monoclinic BrHIK (Pm, No. 6)
functional: r²SCAN+rVV10
effective electron mass m*$_e$ (∥ [101]): 0.25 m0
electron effective mass along b: 0.52 m0
electron m* at 21° relative to [10$\bar{1}$]: 0.62 m0

orthorhombic AlHf$_2$Sn$_3$ (Amm2, No. 38)
functional: DFT-r2SCAN
imaginary dielectric function ε$_2$ (interband only) at 3 eV: 22
imaginary dielectric function ε$_2$ (interband only) at 5 eV: 12

Hf$_{0.375}$Zr$_{0.625}$SiO$_4$ (I4$_1$/amd, No. 141), chemically disordered alloy
functional: DFT-r2SCAN
volume per atom: 11 Å³ per atom

TaSe2 (R-3m), (10-110) surface, ending in half a plane of Se over Ta
functional: r²SCAN+rVV10
work function Φ: 5.0 eV
measured: TaSe2 (P63/mmc): work function 5.5 eV (film, 4 layers, in-situ ultraviolet photoemission)

dehydroxylated pyrophyllite (Al$_2$O$_{11}$Si$_4$)
functional: r²SCAN and r²SCAN+rVV10
maximum polar LO phonon wavenumber: 1253 cm⁻¹

monoclinic zirconium triselenide (P2$_1$/m, No. 11)
functional: DFT-HSE06
HSE06 hole DOS mass: 0.90 m0
N$_v$*K* for holes (HSE06): 2.2
hole mass m$_h$ along the lowest-mass direction with the HSE06 hybrid functional: 0.21 m0
HSE06 hole effective mass along the heaviest direction: 2.48 m0
smallest HSE06-calculated vertical energy distance from the hole band to the next band near the VB edge: 0.23 eV
assured N$_v$*K* for holes (HSE06): 2.2

rhombohedral BaCa$_6$O$_{17}$P$_4$(01$\bar{1}$2) surface (R$\bar{3}$m, No. 166), terminated by a half-occupied layer of BaO, with 2 O beneath, from the bulk band edges
functional: DFT-r2SCAN
surface ionisation energy: 5.0 eV

C16H13BrO (P-1)
functional: r²SCAN+rVV10
n(C 2p) per atom summed over filled states: 2.8
centre of gravity of the occupied C 2p states with respect to the top of the valence band: -4.41 eV
n(H 1s) per atom summed over filled states: 0.7
centre of gravity of the occupied H 1s states with respect to the top of the valence band: -5.26 eV
n(O 2p) per atom summed over filled states: 4.6
centre of gravity of the occupied O 2p states with respect to the top of the valence band: -2.64 eV

trigonal FrLaO$_8$Se$_2$ (P$\bar{3}$, No. 147)
functional: r²SCAN shifted to the HSE06 gap
refractive index for 589 nm light polarised normal to the c axis: 1.62
refractive index at 589 nm for light polarized along c: 1.65

B3N2P (I-4m2)
functional: GAM
lowest Γ-point phonon frequency excluding acoustic modes (imaginary reported as negative): 366.0 cm⁻¹
mean clamped-ion dielectric constant: 7.701
static refractive index n(0) averaged over directions: 2.775

orthorhombic ClCsO$_2$ (Cmcm, No. 63)
functional: DFT-PBEsol
mean clamped-ion dielectric constant: 2.659
static refractive index n(0) averaged over directions: 1.631
lowest Γ-point phonon frequency excluding acoustic modes (imaginary reported as negative): 19.65 cm⁻¹

orthorhombic C$_2$PuW(101) surface (Pnma, No. 62), Pu-terminated, with C beneath
functional: DFT-r2SCAN
scalar surface stress ½ Tr f (positive if tensile): -2.8 N/m

Sr4Mn2O7 (P21/c)
functional: r²SCAN+U
calculated electronic band gap: 2.5 eV

orthorhombic Hf$_3$N$_4$Ru (Cmmm, No. 65)
functional: r²SCAN+rVV10
density of electronic states g(E) within roughly 0.2 eV on either side of the Fermi level: 0.417 states/eV per atom

MgPaSbO6 (P-31c)
functional: r²SCAN shifted to the HSE06 gap
lowest photon energy with direct absorption coefficient α$_{dir}$ ≥ 1 μm⁻¹: 4.78 eV
calculated absorption onset relative to the band gap: 0.17 eV
lowest photon energy with direct absorption coefficient α$_{dir}$ ≥ 10 μm⁻¹: 5.41 eV
α at 589 nm (direct transitions only): 0.00 per μm
photovoltaic efficiency limit of a 0.5 μm film from direct optical transitions: 0.0 %

rhombohedral silver bismuth telluride (R$\bar{3}$m, No. 166)
functional: HSE06 + SOC
intrinsic σ/τ along the a axis at 300 K: 0.28 ×10¹⁸ per Ω m s
intrinsic σ/τ along the a axis at 600 K: 4.3 ×10¹⁸ per Ω m s
intrinsic σ/τ along the a axis at 900 K: 14 ×10¹⁸ per Ω m s
undoped conductivity σ along lattice vector c divided by scattering time τ at 300 K: 0.29 ×10¹⁸ per Ω m s
undoped conductivity σ along lattice vector c divided by scattering time τ at 600 K: 4.4 ×10¹⁸ per Ω m s
undoped conductivity σ along lattice vector c divided by scattering time τ at 900 K: 14 ×10¹⁸ per Ω m s

trigonal BiO$_6$SbSn (P312, No. 149), Si dopant on a Sb site, at the defect's most favorable μ limit
functional: r²SCAN with HSE06 band edges
remark: further charges may be stable
formation energy (charge +1, Fermi level at VBM): 3.52 eV
formation energy (charge 0, Fermi level at VBM): 2.57 eV
formation energy (charge -1, Fermi level at VBM): 3.17 eV

Sc2Mo3O12 (Pbcn), Mg on Sc's site
functional: r²SCAN with HSE06 band edges
PL FWHM (300 K, electron capture, initial charge 0): 0.68 eV

K2Cd2(SO4)3 (P212121)
functional: DFT-r2SCAN
n(K 3p) per atom summed over filled states: 6.0
centre of gravity of the occupied K 3p states with respect to the top of the valence band: -10.97 eV
n(Cd 4d) per atom summed over filled states: 10
centre of gravity of the occupied Cd 4d states with respect to the top of the valence band: -5.86 eV
n(S 3p) per atom summed over filled states: 1.2
centre of gravity of the occupied S 3p states with respect to the top of the valence band: -5.90 eV

orthorhombic Mn$_2$O$_6$Pt (Pbcn, No. 60)
functional: r²SCAN+U
G: 129 GPa
elastic modulus (E): 327 GPa

rhombohedral Bi$_4$S$_3$Te$_3$ (R3m, No. 160), electron carriers
functional: HSE06 + SOC
Seebeck coefficient at 300 K and a carrier concentration of 1e+19 cm⁻³: -99 μV/K
Seebeck coefficient at 300 K and a carrier concentration of 1e+20 cm⁻³: -43 μV/K

hexagonal cesium cadmium chloride (P6$_3$/mmc, No. 194)
functional: r²SCAN+rVV10 and r²SCAN
Fröhlich coupling constant α for electrons: 3.45
electron polaron binding energy: 78 meV
polaron mass for electrons: 0.93 m0
average energy of the polar longitudinal-optic modes: 21 meV

orthorhombic Co$_5$FeNi$_{12}$(010) surface (Cmmm, No. 65), 10.5 Å thick
functional: HSE12
calculated electronic band gap: 0.0 eV

Ga2TeSeS (Cc)
functional: r²SCAN+rVV10
elastic tensor component C$_{46}$: 1.7 GPa